Calculated properties

At the r2SCAN+rVV10 with HSE06 band edges level, arsenic-site carbon ($\mathrm{C_{As}}$) in ordered AlSb$_{0.25}$As$_{0.75}$ in P$\bar{4}$3m (under the most favorable growth conditions for the defect) shows a defect formation enthalpy with the Fermi energy at midgap of 1.41 eV.
At the LDA level, Nb2CoIr in P4/mmm shows a mean density of states in a window of roughly ±0.4 eV centred on E$_{F}$ of 0.951 states/eV per atom and an ω$_{max}$(Γ) of the simulation cell of 287.0 cm^-1.
At the r2SCAN with HSE06 band edges level, sulfur-site fluorine ($\mathrm{F_{S}}$) in stannite-type CuInS$_{4}$Zn$_{2}$ (under the most favorable growth conditions for the defect) (remark: further charges may be stable) shows a formation energy in the +1 charge state with the Fermi level at the valence band maximum of 0.26 eV and a formation energy in the -1 charge state with the Fermi level at the valence band maximum of 3.19 eV.
At the r²SCAN level, In$_{5}$RuY in P4/mmm shows a density of states at the Fermi level of 0.38 per eV per atom.
According to SG4, zirconium-site tantalum ($\mathrm{Ta_{Zr}}$) in CrB-type AlZr in Cmcm (1 in every 12 substituted) has a mean density of states in a window of roughly ±0.4 eV centred on E$_{F}$ of 0.719 states/eV per atom.
At the r²SCAN level, Mg$_{5}$Y in Cmmm ([001], [100] shear strain component = +1.2%) shows a mean density of states in a window of roughly ±0.2 eV centred on E$_{F}$ of 0.547 states/eV per atom, a total energy per atom referenced to zero strain of 0.355 meV/atom and a shearing stress (τ) of 0.399 GPa.
At the r²SCAN level, PrNi$_{2}$Sb$_{2}$ in P4/nmm, no. 129 shows an unscreened Drude plasma energy of 3.84 eV, a minimum unscreened ħω_p over polarizations of 3.38 eV, a lowest bulk plasmon energy of 15.19 eV, an absorptance averaged over the solar spectrum in the opaque limit of 45 %, a visible light transmission (VLT) through a 10 nm film of 27 % and a width of the photon-energy range with hyperbolic dispersion of 0.00 eV.
According to r²SCAN, Al$_{5}$CuLaPt in Imm2 has an optical reflectivity R at 450 nm of 60 %, an optical reflectivity R at 550 nm of 61 %, an optical reflectivity R at 633 nm of 58 % and an optical reflectivity R at 650 nm of 57 %.
According to GGA-PBEsol, Ba$_{2}$In$_{7}$Li in P$\bar{4}$m2 has a V/N of 28.4 Å^3/atom.
According to r2SCAN+rVV10, C$_{12}$H$_{13}$NO$_{2}$ in P2$_{1}$ has a N 2p orbital occupancy per atom of 3.6 and a band center ε_2p − E$_{VBM}$ of occupied N states of -4.45 eV.
According to r²SCAN, L21 Ag$_{2}$InTm has a shear elastic modulus of 27.9 GPa, a Young's modulus (Y) of 75.8 GPa, a Poisson ratio (ν) of 0.36, a mass per unit volume of 10.2 g/cm^3, a bulk modulus B of 90.5 GPa and a universal elastic anisotropy index of 3.7.
According to r2SCAN+rVV10, Cs$_{2}$S$_{6}$Sc$_{2}$U in C2/m has a m$_{e}$* of 3.70 mₑ.
At the r2SCAN shifted to the HSE06 gap level, Cd6TiO8 in Fm-3m shows a static refractive index n(0) of 2.19, an optical dielectric constant of 4.79, a n at 589 nm of 2.31, an optical absorption edge at 1 μm⁻¹ (direct transitions only) of 2.76 eV, a calculated energy difference ΔE (absorption onset minus band gap) of 1.09 eV and an optical absorption edge at 10 μm⁻¹ (direct transitions only) of 3.72 eV.
At the LDA level, CoPt$_{3}$Si$_{8}$ in Pm$\bar{3}$m shows a V/N of 14.7 Å^3/atom.
According to r²SCAN, GdNi$_{4}$P$_{2}$ in P4$_{2}$/mnm has a ħω_p of 2.63 eV, an rms Fermi velocity ⟨v_F²⟩^(1/2) of 2.16 ×10⁵ m/s, a resistivity–mean free path product (ρλ) of 16.9 ×10⁻¹⁶ Ω m², a minimum plasma frequency of 2.41 eV, a maximum plasma energy ħω_p of 3.04 eV and a ρλ product along the best axis of 13.6 ×10⁻¹⁶ Ω m².
According to r2SCAN+rVV10, amorphous Al41La30Y21Hf8 oxide (remark: a learned potential made the glass) has a phonon heat capacity C$_{v}$(500 K) in the harmonic approximation of 0.508 kJ/(kg K) and a phonon heat capacity C$_{v}$(600 K) in the harmonic approximation of 0.526 kJ/(kg K).
At the HSE06+BSE level, C6H11NO5 in P1 (+1% uniaxial strain along [010]) shows a binding energy of the first direct exciton of 3.198 eV and a n at 589 nm including e–h interaction of 1.655.
At the PBEsol+D3(BJ) level, H$_{6}$NaOsY in F$\bar{4}$3m shows an ε(0) of 11.1.
At the r²SCAN level, Co$_{4}$La$_{8}$Sr in I4/m shows an ε″ (interband, 0.5 eV) of 68, an ε″ (interband, 0.75 eV) of 52, an ε″ (interband, 1 eV) of 40, an ε″ (interband, 1.25 eV) of 29, an ε″ (interband, 1.5 eV) of 23 and an ε″ (interband, 2 eV) of 20.
According to HSE06+SOC, mobile holes (h⁺) in Ag$_{4}$O$_{4}$Si in P4$_{2}$/n has a maximum PF/τ at 300 K of 8.5 ×10¹⁰ W/(m K² s), a maximum PF/τ at 600 K of 21 ×10¹⁰ W/(m K² s) and a maximum PF/τ at 900 K of 28 ×10¹⁰ W/(m K² s).
According to PET-OMat-S (machine-learned potential), CaInMg in P4/nmm (pressure: 4 GPa) has a wavenumber of the lowest-lying optical phonon at the Brillouin zone centre (negative if imaginary) of 75.42 cm^-1.
At the GW (G0W0 from r2SCAN) level, Ca4Bi6O13 in Amm2 shows a Z$_{VBM}$ of 0.76, a quasiparticle weight at the conduction band minimum of 0.81 and a calculated band gap in the presence of spin-orbit coupling of 3.20 eV. In the lab, Ca4Bi6O13 (Amm2) shows a band gap of 2.82 eV (powder, diffuse reflectance).
According to r2SCAN+rVV10, P2$_{1}$/m MoTe$_{2}$(001)/Cmce P(010) (remark: this method failed a lab check: work of separation) has a work of separation of 0.328 J/m2.
At the HSE06 level, GaLiS$_{2}$ in Pna2$_{1}$ (temperature: 300) shows a largest eigenvalue of the κ$_{l}$ tensor at 300 K (HSE06 + BTE) of 13.53 W/(m K), a mean phonon thermal conductivity κ$_{ph}$ at 300 K for isotopically pure material (Boltzmann transport, HSE06) of 12.33 W/(m K), a four-phonon scattering fraction for heat-carrying phonons at 300 K (BTE, HSE06) of 11.1 %, a HSE06 BTE mean free path Λ$_{50}$ at 50% thermal conductivity accumulation at 300 K of 103.1 nm, a BTE-calculated a-axis lattice thermal conductivity κ$_{L}$ at T = 300 K at the HSE06 level of 11.82 W/(m K) and a lattice contribution to the thermal conductivity along b at 300 K (Boltzmann transport, HSE06 hybrid functional) of 10.76 W/(m K). When it is measured, the thermal conductivity is 8.44 W/(m K) (along a, 296.5 K, laser flash).